{"compound": "Cu3BiSe4", "space_group": "I-42m", "method": "PET-OMat-S (machine-learned potential)", "Hill-averaged shear modulus GH [GPa]": 11.74, "polycrystalline Young's modulus (Hill) [GPa]": 32.97, "elastic stiffness constant C11 [GPa]": 70.44, "elastic stiffness constant C12 [GPa]": 52.69, "elastic stiffness constant C13 [GPa]": 52.27, "elastic stiffness constant C33 [GPa]": 64.77}
{"compound": "elpasolite AgBr6Cs2Sc", "method": "SevenNet-l3i5 (machine-learned potential)", "mean atomic volume [A^3/atom]": 34.8}
{"compound": "BaHgSiSe4", "space_group": "Ama2", "method": "r2SCAN+rVV10", "energy above the convex hull [meV per atom]": 0.0, "cohesive energy [eV per atom]": 3.70, "mass per unit volume [g/cm³]": 5.53, "SOC-corrected formation energy [eV per atom]": -1.048}
{"compound": "MnO8Re2", "space_group": "C2/m, no. 12", "method": "r2SCAN+U+rVV10", "mdh* [m_e]": 7.1, "effective density of states in the valence band at 300 K [cm^-3]": 4.7e+20, "separation of the two highest valence bands in the VBM spin channel [eV]": 0.03}
{"compound": "Gd5Y3O12", "space_group": "I212121", "method": "DFT-r2SCAN", "energy above the convex hull [meV per atom]": 0.0, "cohesive energy [eV per atom]": 7.11, "mass per unit volume [g/cm³]": 6.69}
{"compound": "Ru3Rh", "space_group": "I4/mmm", "method": "DFT-r2SCAN", "mass per unit volume [g/cm³]": 12.42, "cohesive energy [eV per atom]": 5.99, "electronic density of states at the Fermi level N(EF) [per eV per atom]": 0.93}
{"compound": "Cu2Pd5Zn2", "space_group": "Cm, no. 8", "method": "DFT-r2SCAN", "small-sphere absorption in water over the 400–700 nm range [μm²/μm³]": 20, "small-sphere absorption in water over the 700–1350 nm range [μm²/μm³]": 4.3}
{"compound": "RhSi2Y2", "space_group": "P4/mbm, no. 127", "method": "AM05", "formation energy per atom [eV per atom]": -0.98}
{"compound": "CoAlCl6", "space_group": "C2", "method": "r2SCAN+U+rVV10", "energy above the convex hull [meV per atom]": 39, "mass per unit volume [g/cm³]": 2.94}
{"compound": "AgAu2Pt", "space_group": "Cmmm, no. 65", "method": "DFT-r2SCAN", "product of resistivity and electron mean free path along the least favourable axis [×10⁻¹⁶ Ω m²]": 13.5}
{"compound": "amorphous Mg0.8La0.2O1.1 on 4H-SiC", "method": "r2SCAN with hybrid band edges", "remark": "a learned potential made the glass", "valence-band edge of 4H-SiC above that of Mg0.8La0.2O1.1 [eV]": 2.173}
{"compound": "Co5Pt", "space_group": "Amm2, no. 38", "method": "DFT-r2SCAN", "local magnetic moment on Pt [Bohr magnetons]": 0.40}
{"compound": "Ga2S4Sr", "space_group": "Fddd, no. 70", "method": "MS2", "mean atomic volume [A^3/atom]": 23.6}
{"compound": "P63/mmc Ta2AlC(0001) on I-42d MgSiAs2(110)", "method": "r2SCAN+rVV10 with HSE06 band edges", "remark": "this method failed a lab check: a barrier's change between two metals on one substrate", "φBn [eV]": 0.402, "φBp [eV]": 1.35}
{"compound": "GeSnSr2", "space_group": "Amm2, no. 38", "method": "r2SCAN+rVV10", "mean atomic volume [A^3/atom]": 31.4}
{"compound": "O5V2", "space_group": "C2/m, no. 12", "method": "r2SCAN+U+rVV10", "mean atomic volume [A^3/atom]": 13.0, "experiment": "O5V2 (Pmmn): volume = 12.80 Å³/atom (292 K, diffraction)"}
{"compound": "BTe3O3F15", "space_group": "P63/m", "system": "+3% biaxial strain in the (0001) plane", "method": "GW (G0W0@r2SCAN)", "calculated VBM–CBM gap [eV]": 9.14}
{"compound": "ZrO2/AlZn interface", "method": "DFT-r2SCAN", "remark": "a learned potential made the glass; this method failed a lab check: effective work function on HfO₂", "effective work function [eV]": 3.761}
{"compound": "NbMo5", "space_group": "Cmmm", "method": "DFT-PBEsol", "remark": "without LO-TO splitting", "ω_max(Γ) [cm-1]": 272}
{"compound": "P-3m1 MgI2(0001) on Pm-3m BaSnO3(100)", "method": "r2SCAN+rVV10 with HSE06 band edges", "valence-band edge of MgI2 above that of BaSnO3 [eV]": -0.0899, "conduction-band edge of MgI2 above that of BaSnO3 [eV]": 1.46}
{"compound": "marcasite FeTe2", "system": "V_Fe⁰, Fe-rich", "method": "DFT-r2SCAN", "formation energy before geometry optimization [eV]": 1.08}
{"compound": "orthorhombic AlO3Yb", "method": "DFT-r2SCAN", "c-axis hole effective mass [m_e]": 4.8, "hole effective mass along a [m_e]": 11, "mh* (∥ b) [m_e]": 15}
{"compound": "Ag4F5Pd", "space_group": "I4/m, no. 87", "method": "DFT-r2SCAN", "Drude plasma frequency [eV]": 1.31, "rms band velocity at the Fermi level [×10⁵ m/s]": 2.66, "resistivity–mean free path product (ρλ) [×10⁻¹⁶ Ω m²]": 89.0, "ωp,min [eV]": 0.68, "max. plasma freq. [eV]": 2.05, "ρλ product along the best axis [×10⁻¹⁶ Ω m²]": 37.0}
{"compound": "NZr", "space_group": "P63/mmc, no. 194", "system": "(10-12) surface", "method": "DFT-r2SCAN", "γ_surf [J/m^2]": 2.07}
{"compound": "NaLa2USe6", "space_group": "R3", "method": "r2SCAN+rVV10", "electron effective mass for density of states calculations [m_e]": 12, "effective density of states in the conduction band at 300 K [cm^-3]": 1e+21, "E(next same-spin CB) − E(lowest CB) [eV]": 0.01, "mdh* [m_e]": 24, "effective density of states in the valence band at 300 K [cm^-3]": 3e+21, "separation of the two highest valence bands in the VBM spin channel [eV]": 0.28}
{"compound": "CdSeTeZn", "space_group": "I212121, no. 24", "method": "r2SCAN + SOC", "remark": "The undoped crystal's own electrons and holes change the coefficient by 10 μV/K or more up to 10¹⁸ per cm³ at 900 K, and the second set's often at heavier doping and lower temperature too. Those values hang on the gap, and on giving electrons and holes the same relaxation time. r2SCAN usually makes a gap too narrow. HSE06 gives these bands a gap of 1.41 eV", "relaxation-time-normalized electrical conductivity of the undoped crystal at 600 K [×10¹⁸ per Ω m s]": 0.00018, "relaxation-time-normalized electrical conductivity of the undoped crystal at 900 K [×10¹⁸ per Ω m s]": 0.0087}
{"compound": "fresnoite (Ba2O8Si2Ti)", "system": "holes", "method": "HSE06 + SOC", "peak thermoelectric power factor per relaxation time at 300 K [×10¹⁰ W/(m K² s)]": 19, "peak thermoelectric power factor per relaxation time at 600 K [×10¹⁰ W/(m K² s)]": 21, "peak thermoelectric power factor per relaxation time at 900 K [×10¹⁰ W/(m K² s)]": 21}
{"compound": "omega-phase Ti", "system": "+0.5% uniaxial strain along [0001]", "method": "optB88-vdW", "remark": "doubtful: the average over energy may be far from the value at the Fermi level itself, and can even change the other way", "D(E) averaged from about 0.2 eV below to about 0.2 eV above EF [states/eV per atom]": 1.072}
{"compound": "EuPt4Ag", "space_group": "F-43m", "method": "PET-OMat-S (machine-learned potential)", "remark": "not the ground state", "compression modulus [GPa]": 143}
{"compound": "Ag2AlGaSc2", "space_group": "Amm2, no. 38", "method": "DFT-r2SCAN", "mean atomic volume [A^3/atom]": 18.6}
{"compound": "AlCu2GaTe4", "space_group": "I-4, no. 82", "system": "V_Cu, site 2c at 0 0.5 0.25", "method": "DD-RSH-CAM", "(0/-) thermodynamic transition level above the valence band edge [eV]": 0.04, "(0/-) thermodynamic transition level below the conduction band edge [eV]": 1.86}
{"compound": "NaAgRhF6", "space_group": "P42nm", "method": "DFT-r2SCAN", "mean Bader atomic volume of sodium [Å³]": 8.2, "mean Bader atomic volume of silver [Å³]": 17.9, "mean Bader atomic volume of rhodium [Å³]": 11.1, "mean Bader atomic volume of fluorine [Å³]": 14.9}